Calculated properties

According to PBEsol+DMFT at 600 K, B2 MnZn in Pm-3m (double counting: following, kelvin: 600) has a smaller of the magnetic-ion shares of the valence and conduction band edge states in DMFT, taken as 0 when no gap exists or a wide band sets it of 0.0 %.
According to r²SCAN+rVV10, spinel cadmium indium selenide in Fd-3m has an average electron effective mass of 0.08 m0. In experiments on CdIn2Se4 (phase not stated), the electron mass is 0.15 m_e.
According to BLYP, boron thiophosphate in I-4 has a heat of formation of -0.29 eV per atom.
At the r²SCAN level, Cr2NiBe2 in I4/mmm shows a magnetization M of 0.00 μ_B/atom.
According to r²SCAN+D4, (Cl2)2·H2O in Fdd2 has a volume per atom of 19.7 Å^3/atom.
According to PBE, cesium strontium chloride in Cmcm has a density ρ of 3.03 g/cc, an energy above the convex hull of competing phases of 13 meV atom⁻¹ and an atomisation energy per atom of 3.67 eV per atom.
According to r²SCAN+D4, PNH3Br3 in P-1 has a density ρ of 2.98 g/cc.
According to r²SCAN+rVV10, Ag5Ga5Te6S4 in I-42d has a heat of formation of -0.40 eV per atom.
At the PBEsol level, CaPtH2 in P4/mmm shows a heat of formation of -0.68 eV per atom.
According to AM05, TaWN2 in Pmm2 (+3% biaxial strain in the (010) plane, other dimensions held) has a theoretical bandgap energy of 0.00 eV.
According to PBEsol, antifluorite magnesium silicide has a polycrystalline longitudinal elastic wave velocity vl of 7.673 km/s, a transverse elastic wave velocity in the polycrystal of 4.817 km/s and a Debye temperature ΘD from the average sound velocity of 572.0 K. Experimentally, it has a Debye temperature of 570 K (from elastic constants, resonant ultrasound).
At the r²SCAN level, the (110) face of Ga4GeS8 in C2/m (3.5 Å thick) (remark: doubtful: the cells may differ in a second way, such as a distortion that only some of them made, so their differences needn't come from the stated change) shows a surface ionization potential (IP) of 6.62 eV.
At the r²SCAN level, FeRh2As in I4/mmm shows a site magnetic moment (max.) of 3.34 μ_B, a μ0M of 0.87 T, an abs((N_↑ − N_↓)/(N_↑ + N_↓)) at EF of 55 % and an energy advantage of parallel spin alignment over the best alternative arrangement of 33 meV per magnetic atom.
At the rev-vdW-DF2 level, a two-dimensional (2D) nanosheet of boron nitride in P-6m2 (1-layer-thick film) shows a surface electron affinity χ of 1.60 eV. Experiment gives BN (cubic, F-43m) a surface electron affinity of -0.3 eV.
According to PBE, B2NP in P3m1 (-0.75% biaxial strain in the (0001) plane) (remark: doubtful: the gap is so narrow that the bands may be inverted) has a harmonic average of the effective mass of holes over crystal directions of 0.317 m0.
According to Boltzmann equation in PET-MAD, on a structure that the potential relaxed and DFT didn't, NaAg2BiO4 in P2/c (temperature: 300) has an off-diagonal share of the lattice thermal conductivity at 300 K in an MLIP-based BTE calculation of 27 %, a fraction of the scattering of heat-carrying phonons arising from four-phonon (4ph) processes at 300 K in a Boltzmann transport calculation with a machine learning interatomic potential (MLIP) of 15 % and a mean free path above which phonons carry half of the heat at 300 K (Boltzmann transport, machine-learned potential) of 3.7 nm.
According to HSE06, Ag2SrSnSe4 in I-42m has a magnetization M of 0.00 μ_B/atom.
At the r²SCAN level, KNaPt3Cu in R3m shows a density ρ of 10.94 g/cc, an atomisation energy per atom of 4.06 eV per atom and a DOS at EF of 0.40 per eV per atom.
At the r²SCAN level, CdZnGe2O6 in R3 shows a volume per atom of 10.6 Å^3/atom.
At the HSE06 level, MoSBr in F-43m shows a theoretical lowest direct bandgap of 1.80 eV.
According to r²SCAN, BaRuSi in P4/nmm has a magnetization M of 0.03 μ_B/atom.
According to PET-OMAD-S (machine-learned potential), Ga4AlP2As3 in Cm has a polycrystalline shear modulus in the Voigt-Reuss-Hill approximation of 39.56 GPa, a modulus of elasticity (Hill average) of 100.1 GPa, a Γ-point frequency of the computational cell's topmost phonon branch of 411.9 cm-1, a Poisson's ratio (Voigt–Reuss–Hill average) of 0.265, an empirically estimated Vickers hardness of 5.974 GPa and a polycrystalline longitudinal elastic wave velocity vl of 5.222 km/s.
According to PBEsol, iridium (under uniaxial strain of +3.6% in the [001] direction) has a volume per atom of 14.3 Å^3/atom. As measured, unstrained Ir (Fm-3m) has a volume of 14.15 Å³/atom (diffraction).
According to SevenNet-0 (machine-learned potential), fluorite-type LaH2 in Fm-3m (+3% biaxial strain in the (001) plane) has an elastic strain energy of 5.545 meV atom⁻¹ and a ⟨σ∥⟩ (tension positive) of 2.037 GPa.